Computed values

compound & space group & system & method & remark & result & measured \\
\hline
MgPb$_4$SeS$_4$ & C2/m & - & r²SCAN+rVV10 & - & min. optical phonon freq. (Γ point) 43 cm^-1; highest zone-centre vibrational frequency including the LO shift 300 cm^-1; mean polar phonon frequency 77 cm^-1 & - \\
half-Heusler TiCoAs & F-43m & temperature: 300, bands: hse06, carriers: holes, doping: 19 & r²SCAN's bands fitted to HSE06's (with spin-orbit coupling) & - & band gap used in the calculation (HSE06 with spin-orbit coupling) 1.74 eV & - \\
SiGe(110) on a NaCl(110) substrate, coincidence cell 2 & - & - & r²SCAN+rVV10 & - & work of interfacial separation 0.414 J m⁻²; shortest interatomic distance across the interface 2.25 Å; dipole-induced potential shift at the interface 1.48 eV & - \\
GaAl$_3$P$_4$S$_{12}$Se$_4$ & P1 & - & LAK & - & median optical transition energy E$_{med}$ 6.717 eV & - \\
Ti$_3$ZrSb$_2$P$_2$ & P3m1 & - & r2SCAN & - & N(E$_F$) including spin-orbit coupling 0.32 per eV per atom & - \\
V3PtC & Pm-3m & - & r2SCAN & - & occupation n_3d per V atom 3.8; normalized first moment of the occupied V 3d projected density of states about E$_F$ -2.24 eV; occupation n_5d per Pt atom 8.9; normalized first moment of the occupied Pt 5d projected density of states about E$_F$ -3.74 eV; occupation n_2p per C atom 3.4; normalized first moment of the occupied C 2p projected density of states about E$_F$ -4.45 eV & - \\
Y5Bi2Te4 & R-3m & - & r²SCAN+rVV10 & - & volumetric mass density 6.41 g/cm^3; decomposition energy (negative if stable) 50 meV per atom; cohesion energy 4.78 eV atom⁻¹; total density of states (TDOS) at E$_F$ 0.24 per eV per atom & - \\
ZnAl2TeSe3 & P1 & - & r²SCAN+rVV10 and r²SCAN & - & largest longitudinal component of the piezoelectric stress tensor in any direction 0.16 C/m²; maximum longitudinal piezoelectric strain constant 2.0 pC/N; maximum shear piezoelectric charge constant 3.2 pC/N; magnitude of the piezoelectric charge constant under hydrostatic pressure 0.6 pC/N; effective g$_{33}$ along the optimum direction 25.9 mV m/N; maximum k_t² 0.3 % & - \\
film of K(110) on LiYF$_4$(101) (scheelite type) & - & - & r²SCAN+rVV10 & - & interfacial distance 1.85 Å & - \\
Li$_8$P$_2$S & Immm & - & r2SCAN & - & minimum Li–S interatomic distance 2.42 Å; Li–Li nearest-neighbor distance 2.43 Å; minimum Li–P interatomic distance 2.53 Å & - \\
IrNi$_3$La$_2$Ge$_4$ & P$\bar{4}$m2 & - & r2SCAN & - & occupation n_5d per Ir atom 8.0; normalized first moment of the occupied Ir 5d projected density of states about E$_F$ -3.08 eV; occupation n_4s per Ge atom 1.4; normalized first moment of the occupied Ge 4s projected density of states about E$_F$ -9.04 eV; occupation n_4p per Ge atom 2.9; normalized first moment of the occupied Ge 4p projected density of states about E$_F$ -3.43 eV & - \\
AuPd$_4$Fe$_3$ & Pmma & - & r2SCAN & - & formation energy per atom -0.09 eV atom⁻¹ & - \\
Bi$_2$AlRb$_2$Cs & Ibam & - & r²SCAN+rVV10 & - & electron mass parallel to the a-axis 0.12 mₑ; electron effective mass along c 0.13 mₑ; b-axis electron effective mass 0.14 mₑ & - \\
GaRuCoTi & F$\bar{4}$3m & - & r2SCAN & - & C$_{11}$ 372 GPa; C$_{12}$ 146 GPa; C$_{44}$ 124 GPa & - \\
PbAt$_2$ & P6$_3$mc & 2D sheet, 4-layer slab & HSE06 & - & CBM depth below vacuum 3.81 eV & - \\
AlMgRbF$_6$ & Imma & - & r2SCAN & - & minimum Al–F interatomic distance 1.79 Å; minimum Mg–F interatomic distance 1.95 Å; minimum Rb–F interatomic distance 2.90 Å & - \\
Pt$_3$Fe & Cmmm & - & r²SCAN + SOC & - & magnetocrystalline anisotropy K 1.54 MJ/m³; magnetic anisotropy energy (MAE) 0.57 meV per magnetic atom; magnetic anisotropy field H$_K$ 4.6 T; magnetic hardness parameter κ 1.64; theoretical (BH)_max 143 kJ/m³; magnetization due to electron spin 0.85 T & Pt3Fe (chemically disordered, Fm-3m): magnetic anisotropy constant 0.006 MJ/m³ (film, uniaxial Ku, disordered by ion irradiation); Pt3Fe (disordered, Fm-3m): saturation moment per atom 1 μB (disordered by plastic deformation, 24.9 at.% Fe) \\
Li$_3$MnO$_4$ (lithium manganate(V)) & Pmn2$_1$ & - & r²SCAN+U & - & B/G 2.01; longitudinal wave speed c$_L$ 6.46 km/s; v$_t$ 3.54 km/s; average sound speed v$_{avg}$ 3.94 km/s; Debye temp. 539 K; minimum lattice thermal conductivity 1.6 W/(m·K) & - \\
Ni$_7$Nd$_2$P$_4$ & Pmn2$_1$ & - & PBEsol & - & phonon energy ħω below which 50% of the resistivity ρ(77 K) arises 16 meV & - \\
NbNiSi & Imma & - & SevenNet-l3i5 (machine-learned potential) & without LO-TO splitting & highest Γ-point phonon frequency 483 cm^-1 & - \\
Zn2GaSbO6 & R3 & - & r2SCAN & - & average LO phonon energy 66 meV & - \\
KCN7 & P21/c & - & r2SCAN & - & B/G 2.76; longitudinal wave speed c$_L$ 3.46 km/s; v$_t$ 1.71 km/s; average sound speed v$_{avg}$ 1.92 km/s; Debye temp. 234 K; minimum lattice thermal conductivity 0.64 W/(m·K) & - \\
amorphous (SiO$_2$)$_{0.571}$(La$_2$O$_3$)$_{0.264}$(Al$_2$O$_3$)$_{0.164}$ & - & - & r²SCAN+rVV10 & a learned potential made the glass; this method failed its lab check; its conductivities tend to be low & harmonic (Allen-Feldman) thermal conductivity at 100 K 0.361 W/(m·K); harmonic (Allen-Feldman) thermal conductivity at 150 K 0.484 W/(m·K); harmonic (Allen-Feldman) thermal conductivity at 200 K 0.570 W/(m·K); harmonic (Allen-Feldman) thermal conductivity at 250 K 0.631 W/(m·K); harmonic (Allen-Feldman) thermal conductivity at 400 K 0.735 W/(m·K); harmonic (Allen-Feldman) thermal conductivity at 500 K 0.771 W/(m·K) & - \\
β-MoGe2 & I4/mmm & -0.8% uniaxial strain along [110] & MACE-MPA-0 (machine-learned potential) & - & atomic volume 15.6 Å3/atom & unstrained MoGe2 (Pnma): volume 15.65 Å³/atom (diffraction) \\